DFT results

With r²SCAN, we obtain for RhAg3F6 [No. 14] an effective hole mass along a direction tilted 6° from the normal to the a–b plane of 4.4 m₀, an effective hole mass parallel to b of 8.6 m₀ and a valence-band hole effective mass at an angle of 6° to a of 8.9 m₀. Calculations on a LaScO3(001) (Pnma)/Si(100) (Fd-3m) stack, coincidence cell 2 with r2SCAN+rVV10 yield a work of separation of 1.37 J m⁻², a shortest nearest-neighbour distance across the interface of 1.73 angstrom and an interface dipole potential step ΔV of -2.36 eV. Calculations on ordered CuGaTe0.5S1.5 [No. 5] with r²SCAN (remark: signs depend on the cell's orientation) yield a piezoelectric coefficient e34 of -0.02 C/m² and a piezoelectric coefficient e36 of 0.02 C/m². With r2SCAN+rVV10, we obtain for SbAsSe4 [C2] a D_calc of 5.28 g/cc, an energy relative to the most stable decomposition products of 12 meV per atom and an atomization energy per atom of 2.94 eV/atom. With r²SCAN, we obtain for ZnAs [No. 2] a stiffness matrix element C24 of 0.4 GPa, a stiffness matrix element C25 of 4.1 GPa, a stiffness matrix element C26 of 2.6 GPa, a stiffness matrix element C34 of -4.3 GPa, a stiffness matrix element C35 of 12.1 GPa and a stiffness matrix element C36 of 7.2 GPa. With r²SCAN, we obtain for La3Bi6SbAs2 [C2/m] (+1% biaxial strain in the (010) plane) (remark: without LO-TO splitting) a highest-frequency Γ mode without LO–TO splitting of 136 cm-1. With PBEsol+DMFT, we obtain for 1T-NbS2 [No. 164] a largest persistent d-electron local moment in the paramagnet of 0.148 μB, a max. d-shell μ_inst of 1.675 μB and a quasiparticle mass enhancement 1/Z of 1.111. With r²SCAN, we obtain for LaSc3Zn2 [P4/mmm] (remark: metallic, and in good metals electrons carry most of the heat) a B/G of 1.43, a longitudinal acoustic velocity of 4.69 km/s, a shear sound velocity of 2.83 km/s, an average sound velocity of 3.12 km/s, a θ_Debye of 330 K and a theoretical minimum κL of 0.72 W/mK. Calculations on C24H20ClNO2S2 [No. 2] with rVV10 yield a volume per atom of 10.5 Å^3/atom. Experimentally, it has a volume of 10.91 Å³/atom (150 K, diffraction). Calculations on Mn2Y2B2C [No. 12] with r²SCAN yield a stiffness matrix element C46 of 15.3 GPa. With GGA-PBEsol, we obtain for MgRhSb [F-43m] a D_calc of 7.02 g/cc, an energy relative to the most stable decomposition products of 34 meV per atom and a DOS(EF) of 0.58 per eV per atom. With r2SCAN+rVV10, we obtain for InRb2I3 [No. 12] an indium electric field gradient (Vzz) of 0.20 ×10²¹ V/m², an EFG asymmetry (In) of 0.08, an absolute value of the nuclear quadrupole coupling constant of indium of 3.78 MHz and a max. NQR freq. (In) of 0.630 MHz. With GGA-PBEsol, we obtain for Sn5Te7 [No. 12] a D_calc of 6.58 g/cc, an energy relative to the most stable decomposition products of 67 meV per atom and a DOS(EF) of 0.44 per eV per atom. Calculations on Hg3S2F2 [No. 199] with r2SCAN+SOC yield a spin splitting of the valence band of 59 meV and a conduction-band spin splitting of 0.00 meV. With r2SCAN with the coupling to phonons, we obtain for Ti8ON3 [No. 12] a γ (r2SCAN) of 45.69 mJ/(mol K²). With r²SCAN, we obtain for ZnCuSr [No. 12] (remark: metallic, and in good metals electrons carry most of the heat) a B/G of 2.65, a longitudinal acoustic velocity of 3.43 km/s, a shear sound velocity of 1.72 km/s, an average sound velocity of 1.93 km/s, a θ_Debye of 203 K and a theoretical minimum κL of 0.48 W/mK. Calculations on ordered Ba0.5Ca0.5F2 [No. 123] with HSE yield a calculated E_gap of 8.20 eV. Calculations on FeCsI3 [No. 15] with r2SCAN+U+rVV10 yield a phonon cut-off frequency ν_max of 182 cm-1, a highest Γ-point LO phonon wavenumber of 182 cm-1, a mean phonon frequency of 77 cm-1, a Debye characteristic temperature from the first moment of the phonon spectrum of 147 K, a largest gap in the vibrational density of states (VDOS) of 12 cm-1 and a zero-point vibrational energy (ZPVE) of 14.3 meV per atom. With r2SCAN+U, we obtain for K2LiPuBr6 [P21/c] an E above hull of 24 meV per atom and a D_calc of 4.16 g/cc. With r2SCAN+SOC, we obtain for K4P3 [No. 63] (remark: The undoped crystal's own electrons and holes change the coefficient by 10 μV/K or more up to 10²¹ per cm³ at 300 K, up to 10²¹ at 600 K and up to 10²¹ at 900 K, and the second set's often at heavier doping and lower temperature too. Those values, of which some even have their sign reversed, hang on the overlap, and on giving electrons and holes the same relaxation time. r2SCAN can close a real gap. HSE06 gives these bands no gap) a Sc (undoped, 300 K) of 51 μV K⁻¹, a Sc (undoped, 600 K) of 88 μV K⁻¹ and a Sc (undoped, 900 K) of 96 μV K⁻¹. Calculations on AlPt2MgSr [No. 119] with r²SCAN yield an unscreened Drude plasma frequency ħω_p of 5.31 eV, a minimum unscreened plasma energy over polarizations of 5.18 eV, a position of the lowest plasmon resonance of 12.23 eV, a quasi-static Q_LSPR (−ε1/ε2) at 633 nm of 0.51, a solar energy absorption of an opaque layer of 36 % and a daylight transmission at 10 nm thickness of 37 %. Calculations on AuAgSe [No. 63] with r²SCAN yield an electron mass parallel to the a-axis of 0.27 m₀, an electron mass parallel to the c-axis of 0.31 m₀ and a me* along b of 0.33 m₀. With r2SCAN+rVV10, we obtain for a TaB2(0001) (P6/mmm)/TiSe2(0001) (P-3m1) stack a work of separation of 2.14 J m⁻², a shortest nearest-neighbour distance across the interface of 2.50 angstrom and a Φ(film) − Φ(substrate) of -0.596 eV. Calculations on Rb2GeSe3 [No. 12] with r2SCAN+SOC yield an intrinsic Seebeck coefficient at 900 K with DOS scattering of -963 μV K⁻¹.